Crystal; Symmetry; Case; Method; Remark; Highest zone-center phonon [cm-1]; experiment
Li2O; Pnma; +2.4% biaxial strain in the (001) plane; r2SCAN+D3(BJ)-ATM; without LO-TO splitting; 683; unstrained Li2O (antifluorite, Fm-3m): highest zone-centre phonon 520 cm⁻¹ (powder, Raman spectroscopy)
Sc2RhPd; #123; -; r²SCAN; without LO-TO splitting; 288; -
Cs2Rb3InBr6; #12; -; r2SCAN+rVV10; "has imaginary modes; without LO-TO splitting"; 103; -
Sc2Rh4PbAl; P4/mmm; -; HSEsol; without LO-TO splitting; 330; -
Zn3AsI3; #6; -; PBEsol; without LO-TO splitting; 284; -
Rb2InGaS4; P2/m; -; r²SCAN; without LO-TO splitting; 305; -
Tutton's salt Rb2Ni(SO4)2·6H2O; -; -; r2SCAN+U; without LO-TO splitting; 3481; -
Mg2HgTe3; Cc; -; HSEsol; without LO-TO splitting; 268; -
ZrNb3(PO4)6; R3; -; r²SCAN; "has imaginary modes; without LO-TO splitting"; 1252; -
NbW; #227; -3% axial strain in the [001] direction; PET-OMat-S (machine-learned potential); without LO-TO splitting; 248; -
ScIn2S4Br; #12; using the ScBi2S4Br cell parameters; PBEsol; "doubtful: it relaxed to a cell whose proportions differ from the given one's by over 8%; without LO-TO splitting"; 273; -
Li4NI; #129; -; HSE06+D3; without LO-TO splitting; 750; -
NbPtAg4; #216; -; HSE06; without LO-TO splitting; 326; -
CoAgSn4; #123; using the CoCuSn4 cell parameters; HSE06; without LO-TO splitting; 204; -
NaHgS; #12; -; PET-MAD-S 1.6 (machine-learned potential); without LO-TO splitting; 342; -
ZnPt2In; #25; +1% biaxial strain parallel to (010), zero out-of-plane strain; PBEsol; without LO-TO splitting; 189; -
Ba2PaO4; Pbam; -; r²SCAN; without LO-TO splitting; 506; -
Sc3PdO; Cmcm; -; PBEsol; without LO-TO splitting; 383; -
CaZn2GaSi; #107; -; HSE06; without LO-TO splitting; 350; -
Ru5Pt; P-6m2; -; PBEsol; without LO-TO splitting; 270; -
ordered SnTe0.75Se0.25; #65; -; r2SCAN+rVV10; "has imaginary modes; without LO-TO splitting"; 135; -
MgZrRhIn; #216; -; PET-OMat-S (machine-learned potential); without LO-TO splitting; 246; -
Ta2Zr2Ru; #139; -; PBEsol; without LO-TO splitting; 197; -
ordered Mg0.2Zn0.8Se; #119; under biaxial strain of -1.5% in the (001) plane; r²SCAN; without LO-TO splitting; 347; -